Computed values

| Crystal | Space group | Case | observed | Theory | Remark | Result |
|---|---|---|---|---|---|---|
| V3Hg2Br8 | C2/m, No. 12 | - | - | r2SCAN+U+rVV10 | - | ρ × λ (worst axis) 979 ×10⁻¹⁶ Ω m²; current spin polarisation P 80 % |
| PrLiO2 | P2_1/c, No. 14 | C atom occupying an O lattice site (C_O), Wyckoff position 4e at (0.41, 0.24, 0.98) | - | r2SCAN with HSE06 band edges | further charges may be stable | N_unpaired (q = +4) 0.00; N_unpaired (q = +3) 1; N_unpaired (q = +2) 2; N_unpaired (q = 0) 2; N_unpaired (q = -1) 1; N_unpaired (q = -2) 0.00 |
| Ga2CuO4 | P2_1/m, No. 11 | - | Ga2CuO4 (spinel, Fd-3m): density = 6.17 g/cm³ (X-ray density) | r2SCAN+U+rVV10 | - | density ρ 6.12 g/cm³; decomposition energy ΔEd (compound minus competing phases) 16 meV per atom |
| Al2SeSBr2 | P-1 | - | - | rVV10 | doubtful: it relaxed to a cell whose proportions differ from the given one's by over 8% | cell volume per atom 27.3 Å³/atom |
| RhCaF6 | C2/m, No. 12 | - | - | r2SCAN | - | largest magnetic moment from the spin density integrated over an atomic sphere 0.58 μ_B |
| Al4Rh3Fe | P4/mmm, No. 123 | - | - | r2SCAN | - | cell volume per atom 12.9 Å³/atom |
| CoRuP2 | Pmn21 | (101) surface, no spin | - | r2SCAN | - | surface energy γ 1.35 J/m2 |
| Cu2Pt3Fe | P4/mmm, No. 123 | - | - | PBEsol | - | DOS near EF (about ±0.2 eV) 0.543 states/eV per atom; spin polarization ratio near the Fermi energy -45.36 %; highest spin moment of any atom 3.191 μ_B |
| NiCoGe4 | R-3m, No. 166 | pressurized to 7.5 GPa | - | AM05 | - | DOS near EF (about ±0.2 eV) 0.299 states/eV per atom |
| wurtzite AlN | P63mc | Hf on Al's site next to a vacancy of Al | - | HSE06 | - | double donor level (+1/+2) above Ev 0.10 eV; double donor level (+1/+2) below Ec 5.50 eV; donor level (0/+1) above Ev 1.07 eV; donor level (0/+1) below Ec 4.53 eV; acceptor level (-1/0) above Ev 2.01 eV; acceptor level (-1/0) below Ec 3.58 eV |
| K2ZnPH | P21/m | - | - | r2SCAN | - | hole mass along the b-axis 0.69 m0; mh* (∥ c) 3.6 m0; effective mass of holes normal to the (100) plane 42 m0 |
| Li4Be3P3O12I | P-43n, No. 218 | - | - | r2SCAN | - | C11 124 GPa; C12 49.5 GPa; C44 53.8 GPa |
| PrCoSb2 | P4/nmm | (100) surface, ending in PrCoSb2 over PrCoSb2 | - | r2SCAN | - | surface energy γ 0.96 J/m2 |
| NiAs-type TiSb | P6_3/mmc, No. 194 | - | - | r2SCAN, for the best-conducting or the mean polarisation | above a zero of ε1 at 0.95 eV that is too damped to count | lowest plasmon energy for the most conductive or the average polarisation 18.11 eV |
| Cr3Ba5O12F | P6_3, No. 173 | - | - | r2SCAN+U | without LO-TO splitting | ω_max(Γ) 890 1/cm |
| Bi2Se2Te | R3m, No. 160 | under biaxial strain of +3% in the (0001) plane | unstrained Bi2Se2Te (alloy, R-3m): band gap = 0.25 eV (ARPES at 10-80 K) | PBE0 | - | calculated smallest valence-to-conduction band gap at the same k-point 1.054 eV |